Calculated properties

Calculations on Y$_{4}$Ga$_{2}$O [P2$_{1}$/m, #11] with DFT (r2SCAN) yield a shear modulus of elasticity of 31 GPa and a modulus of elasticity of 79 GPa. With DFT (r2SCAN), we obtain for CaFeAsF [P4/nmm, #129] a shear modulus of elasticity of 42.0 GPa, a modulus of elasticity of 105 GPa, a Poisson ratio (ν) of 0.26, a ρ$_{calc}$ of 4.79 g/cc, a B of 71.2 GPa and a universal anisotropy index A^U of 0.19. Experiment gives it a density of 4.89 g/cm³ (ZrCuSiAs type, single crystal, X-ray density). Experiment gives CaFeAsF (Cmme) a bulk modulus of 89.4 GPa (powder, 40 K, synchrotron XRD in helium). With r2SCAN+rVV10, we obtain for Bi$_{2}$HfO$_{4}$Se [P2$_{1}$/c, #14] a shear modulus of elasticity of 51 GPa and a modulus of elasticity of 133 GPa. With r2SCAN+rVV10, we obtain for Zn$_{2}$GeP$_{2}$Te [I$\bar{4}$m2, #119] a shear modulus of elasticity of 39 GPa and a modulus of elasticity of 100 GPa.